Computed values

With r²SCAN fit to orders, Monte Carlo, we obtain for rhombohedral CaTcO3 (calcium technetium oxide) (R-3c, No. 167) (transition: Néel) a Néel temperature from energy mapping of 687 K. In experiments on CaTcO3 (Pnma), the Néel temperature is 800 K (roughly, by neutron diffraction).